r2SCAN+rVV10 run on zinc indium selenide (ZnIn2Se4) (space group R3m) finished: m* of holes parallel to the (001) plane = 0.50 m_e
PBEsol run on wurtzite ZnSe (space group P63mc), +3% uniaxial strain along [11-20], other dimensions held finished: electron band mass = 0.09 m_e [lab value: unstrained ZnSe (F-43m): electron mass 0.13 m_e]
r²SCAN run on TaV6W5 (space group Immm) finished: Vzz at the Ta nucleus = -2.42 ×10²¹ V/m², EFG asymmetry parameter η at the Ta site = 0.89, magnitude of e²qQ/h at the Ta site = 185 MHz, highest pure quadrupole resonance frequency of tantalum = 36.4 MHz
r²SCAN run on Y6Ru2Cu (space group Immm) finished: calculated bandgap = 0.00 eV
r²SCAN run on BaCa2Ga2 (space group C2/m) finished: Ba 5d PDOS at EF (states/eV/Ba atom) = 0.81, Ca 3d PDOS at EF (states/eV/Ca atom) = 0.48, Ga 4s PDOS at EF (states/eV/Ga atom) = 0.021, Ga 4p PDOS at EF (states/eV/Ga atom) = 0.73
r2SCAN+rVV10 run on Na3Li2Br3Cl2 (space group I4/mmm) finished: distance to the convex hull = 50 meV atom⁻¹, E_coh = 3.25 eV/atom, density ρ = 2.75 g/cm³
r2SCAN+rVV10 run on C17H13CuN3O6 (space group C2) finished: N 2p orbital occupancy per atom = 3.1, nitrogen 2p band centre (filled states only, valence band top at zero) = -5.62 eV, H 1s orbital occupancy per atom = 0.6, hydrogen 1s band centre (filled states only, valence band top at zero) = -6.37 eV, Cu 3d orbital occupancy per atom = 9.3, copper 3d band centre (filled states only, valence band top at zero) = -2.07 eV
PBEsol run on TaNbCu3Al3 (space group P4mm), +1.5% (001) biaxial strain finished: lowest zone-centre optic mode frequency (negative when imaginary) = 112.8 cm-1
rVV10 run on zirconium disulfide (ZrS2) (space group R-3m), +0.5% (0001) biaxial strain (remark: without LO-TO splitting) finished: highest Γ-point phonon frequency = 328 cm-1 [lab value: unstrained ZrS2 (P-3m1): highest zone-centre phonon 335 cm⁻¹ (Raman at room temperature)]
r2SCAN+rVV10 shifted to the HSE06 gap run on (C6H10N2)Cl2 (space group P-1) finished: n∞ = 1.77, optical dielectric constant = 3.13, n(589 nm) = 1.81, Δn(λ → ∞) = 0.257, birefringence at 589 nm = 0.284, Abbe number = 30
r2SCAN+rVV10 run on RaHI (space group P4/nmm) finished: electron band mass = 0.46 m_e
r²SCAN run on Ti2RhPdGa2 (space group P-6m2) finished: ratio of absorption cross-section to particle volume for a small sphere suspended in water at wavelengths of 400 to 700 nm = 14 μm²/μm³, ratio of absorption cross-section to particle volume for a small sphere suspended in water at wavelengths of 700 to 1350 nm = 4.9 μm²/μm³